YRh2PtB (space group P4/mmm) by r²SCAN => volume per atom 14.9 Å^3/atom
hexagonal Ti4Al3 (space group P6/mmm) by r2SCAN, from the Fermi surface => mean plasma energy ħω_p 3.54 eV
CaCuO2 (space group Cmmm) by r2SCAN+U => B0 127 GPa; vs lab value: CaCuO2 (P4/mmm): bulk modulus 96 GPa
trigonal Ga5AlN2P4 (space group P3m1), biaxial ε∥ = +1.6%, (11-20) plane by GGA-PBEsol => volume per atom 17.5 Å^3/atom
orthorhombic ZnSO4 (space group Pnma), point defect C_O, Wyckoff position 8d at (0.12, 0.07, 0.33), chemical potential limit that minimizes the defect formation energy by r2SCAN with HSE06 band edges (remark: further charges may be stable; By its imaginary polar vibration the perfect crystal would distort at 0 K, and these numbers are for the undistorted form) => formation energy (charge +1, Fermi level at VBM) 1.72 eV, formation energy (charge 0, Fermi level at VBM) 4.90 eV, formation energy (charge -1, Fermi level at VBM) 8.77 eV, formation energy (charge -2, Fermi level at VBM) 12.66 eV
amorphous Si51Ta31Hf18 oxide by r2SCAN+rVV10 (remark: a learned potential made the glass) => specific mass 4.91 g/cm^3
Pd8In2Al (space group Immm) by r²SCAN => mean imaginary part of the interband dielectric function from 800 to 2500 nm 38
monoclinic La2VN3 (space group C2/c) by r²SCAN => shortest V–N bond length 1.84 Å, shortest La–N bond length 2.55 Å
tetragonal V4MoAl (space group P4/mmm), under 4 GPa by r²SCAN => lowest optical-branch frequency at the BZ center (negative for an imaginary mode) 101.4 cm-1
monoclinic AgMnF4 (space group P2_1/c) by r2SCAN+U => saturation magnetization 0.60 T
GaSe on GeSe by HSE06 with r2SCAN's spin-orbit shift => calculated energy gap of GeSe 1.819 eV, calculated energy gap of GaSe 2.983 eV
Ta2Se (space group P4/nmm), -1.6% uniaxial strain along [110] by HSE06+D3(BJ) => lowest optical-branch frequency at the BZ center (negative for an imaginary mode) 69.58 cm-1
tetragonal Ni9InSi2 (space group P4/mmm) by r²SCAN => main component Vzz of the EFG tensor at In 2.88 ×10²¹ V/m², In quadrupolar asymmetry parameter ηQ 0.00, abs(CQ) for In 53.8 MHz, highest nuclear quadrupole resonance frequency of indium 8.97 MHz, main component Vzz of the EFG tensor at Si -0.34 ×10²¹ V/m², Si quadrupolar asymmetry parameter ηQ 0.00
trigonal AlSiCN (space group P3m1) by r²SCAN => 298 K rms displacement ⟨u_c²⟩^(1/2) of aluminum atoms 0.057 Å, Al RMS displacement ⊥ c at 298 K 0.054 Å, 298 K rms displacement ⟨u_c²⟩^(1/2) of silicon atoms 0.051 Å, Si RMS displacement ⊥ c at 298 K 0.050 Å, 298 K rms displacement ⟨u_c²⟩^(1/2) of carbon atoms 0.058 Å, C RMS displacement ⊥ c at 298 K 0.055 Å
monoclinic Yb2RhRuO6 (space group C2/m) by r²SCAN => volume per atom 11.5 Å^3/atom
monoclinic Ba2SnBiP (space group P2_1/m) by r2SCAN+rVV10 => C11 39.0 GPa, C12 19.2 GPa, C13 22.1 GPa, C22 49.7 GPa, C23 21.1 GPa, C33 37.0 GPa
trigonal CsKNpF6 (space group P-31c) by r2SCAN+U => per-atom electron population of the occupied Cs(5p) states 6.0, occupied Cs 5p band center relative to the valence band maximum -6.66 eV, per-atom electron population of the occupied K(3p) states 6.0, occupied K 3p band center relative to the valence band maximum -11.83 eV, per-atom electron population of the occupied Np(6d) states 1.2, occupied Np 6d band center relative to the valence band maximum -4.22 eV
monoclinic Sr2FeCuO4 (space group C2/m), under 4.5 GPa by r2SCAN+rVV10 (remark: doubtful: the k-points may have missed a band edge, or a crossing of bands) => calculated minimum direct energy gap 1.252 eV
Ga0.5625In0.4375As/cadmium sulfide heterojunction, strained to InP (110) by HSE06 with spin–orbit coupling (remark: this method failed a lab check: barrier for electrons) => conduction band offset (CdS relative to Ga0.5625In0.4375As) 0.072 eV
cubic Y2AgHg (space group Fm-3m) by r²SCAN => rigidity modulus 29 GPa, E-modulus 77 GPa
hexagonal CaCo3Rh3As4 (space group P-6m2) by r²SCAN => per-atom electron population of the occupied As(4p) states 3.7, mean energy of the filled arsenic 4p states measured from the Fermi level -4.75 eV
amorphous LaHfON (23.8 at.% La, 14.6 at.% Hf, 55.5 at.% O and 6.2 at.% N) by r2SCAN+rVV10 (remark: a learned potential made the glass) => harmonic cV at 100 K 0.147 J/g·K, harmonic cV at 150 K 0.206 J/g·K, harmonic cV at 200 K 0.248 J/g·K, harmonic cV at 250 K 0.277 J/g·K, harmonic cV at room temperature 0.298 J/g·K, harmonic cV at 400 K 0.322 J/g·K
ST12 Ge, applied [110]–[001] shear of +1.12% by GGA-PBEsol => lowest optical-branch frequency at the BZ center (negative for an imaginary mode) 49.09 cm-1
hexagonal Sr2YZn6 (space group P6/mmm) by r²SCAN => DOS at the Fermi level 0.75 per eV per atom
rhombohedral CsBrF6 (space group R-3m) by AM05 => volume per atom 19.4 Å^3/atom; vs lab value: CsBrF6 (R-3): volume 17.48 Å³/atom (diffraction)
cubic diamond (C) by HSE06 => net magnetic moment μ 0.00 μB/atom
monoclinic Fe3Al4Si (space group C2/c), spin polarisation off by r²SCAN => volumetric mass density 5.11 g/cm^3, cohesive energy (E_coh) 4.05 eV/atom, DOS at the Fermi level 0.755 per eV per atom
monoclinic RuVO5 (space group P2_1/c) by r2SCAN+rVV10 => net magnetic moment μ 0.00 μB/atom
hexagonal Fr2KSb (space group P6_3/mmc) by r2SCAN+rVV10 => volumetric mass density 4.91 g/cm^3, E_hull (compound itself excluded from the hull) 2 meV atom⁻¹
film of cubic barium fluoride (111) on orthorhombic germanium monosulfide (100) by r2SCAN+rVV10 => W_sep 0.291 J m-2, shortest interatomic distance across the interface 2.69 Å, interface dipole (ID) -0.270 eV
monoclinic Ba2BeN2 (space group C2/m) by r²SCAN => heat of formation -0.84 eV/atom
hexagonal BaIr3Sn2 (space group P6/mmm) by r²SCAN => dip position in the reflection spectrum 690 nm, reflectance at the local minimum of the reflection spectrum 57 %